Simulation summary

PBE0@PBE run on ZnSr2N2 in I4/mmm, in the unit cell of Ca2ZnN2 finished: calculated smallest valence-to-conduction band gap at the same k-point = 2.450 eV
HSE06 hybrid DFT run on Ge5C3 in P-43m finished: calculated band gap E_g = 0.00 eV
PET-OMat-S (machine-learned potential) run on rocksaline MoMgN2, pressurized to 16 GPa finished: cell volume per atom = 9.3 Å³ per atom [measured: MoMgN2 (P63/mmc) at ambient pressure: volume 9.68 Å³/atom (298 K, diffraction)]
r2SCAN meta-GGA run on EuGeN in P4/nmm finished: calculated band gap E_g = 0.00 eV
r2SCAN meta-GGA run on Be3CoMn2 in P6_3/mmc finished: largest atomic magnetic moment = 3.33 μB, spontaneous magnetization = 0.00 T, abs((N_↑ − N_↓)/(N_↑ + N_↓)) at E_F = 0.0 %, FM stabilisation energy against the most favourable competing order = -165 meV per magnetic atom
r2SCAN+U run on VTaCs2Br6 in P-3m1 finished: calculated band gap E_g = 1.29 eV
HSE06 hybrid DFT run on copper(I) azide in I4_1/amd finished: calculated band gap E_g = 2.35 eV [measured: CuN3 (I41/a): band gap 4.17 eV]
r2SCAN meta-GGA run on MnLi2ClF4 in C2/m finished: D_calc = 2.91 g/cc, energy of cohesion = 4.17 eV/atom
PET-OMAD-S (machine-learned potential) run on B20 CoSi in P213 finished: cell volume per atom = 10.5 Å³ per atom
r2SCAN meta-GGA run on Na2SrC2O6 in P1 finished: ε_s = 6.8
DFT (PBEsol) run on rock-salt niobium carbide in Fm-3m, (111) in-plane biaxial strain of +1.6% finished: density of states N(E) averaged over approximately E_F ± 0.2 eV = 0.367 states/eV per atom, mean magnitude of the group velocity on the Fermi surface = 7.987 10⁵ m/s, directionally averaged bare plasma frequency = 7.462 eV, intraband plasma frequency ω_p (E ∥ ab) = 7.399 eV, unscreened plasma frequency along c = 7.585 eV, ρ_0λ averaged over transport directions = 7.170 10⁻¹⁶ Ω m²
DFT-LDA run on AlBP2 in P3m1 finished: calculated smallest valence-to-conduction band gap at the same k-point = 1.239 eV
r2SCAN meta-GGA run on BeRe4W2B2 in Pbcn finished: cell volume per atom = 11.9 Å³ per atom
PET-OMAD-S (machine-learned potential) run on L12 Pt3In in Pm-3m finished: cell volume per atom = 15.9 Å³ per atom [measured: volume 15.86 Å³/atom (diffraction)]
DFT (PBEsol) run on discandium carbide in R-3m finished: in-plane ρ_0 × λ (⊥ c) = 13.16 10⁻¹⁶ Ω m², ρλ product along [001] = 85.40 10⁻¹⁶ Ω m²
HSE06 hybrid DFT run on TaKB2O6 in Pmn2_1 finished: calculated smallest direct gap = 5.58 eV, bandgap calculated with spin–orbit coupling (SOC) = 5.24 eV
DFT-LDA run on NaLi2Bi in Fm-3m finished: E_form = -0.56 eV/atom
r2SCAN meta-GGA run on CuMnTi2 in P4/mmm finished: D_calc = 6.53 g/cc, energy of cohesion = 4.25 eV/atom, Fermi-level density of states = 0.89 per eV per atom
DFT (PBE) run on Co3PdGe2Si2 in Pm finished: cell volume per atom = 13.3 Å³ per atom
r2SCAN meta-GGA run on Ir4LuB4 in P4_2/n finished: E_form = -0.54 eV/atom
AM05 run on NbVCN in P3m1 finished: cell volume per atom = 9.6 Å³ per atom
DFT (PBEsol) run on Na2HgO2 in I4/mmm, at 7.5 GPa (remark: doubtful) finished: shortest center-to-vertex distance in the O coordination polyhedron = 1.974 Å, d_max from O to its first coordination shell = 1.974 Å
DFT (PBEsol) run on zinc-blende indium phosphide, uniaxial strain ∥ [110]: -1.2% finished: cell volume per atom = 25.2 Å³ per atom [measured: unstrained InP (F-43m): volume 25.27 Å³/atom (diffraction)]
r2SCAN+rVV10 run on CdCs2O2 in I4/mmm finished: D_calc = 4.98 g/cc, formation energy ΔE_cp relative to the most competing phases = 65 meV/atom, energy of cohesion = 2.95 eV/atom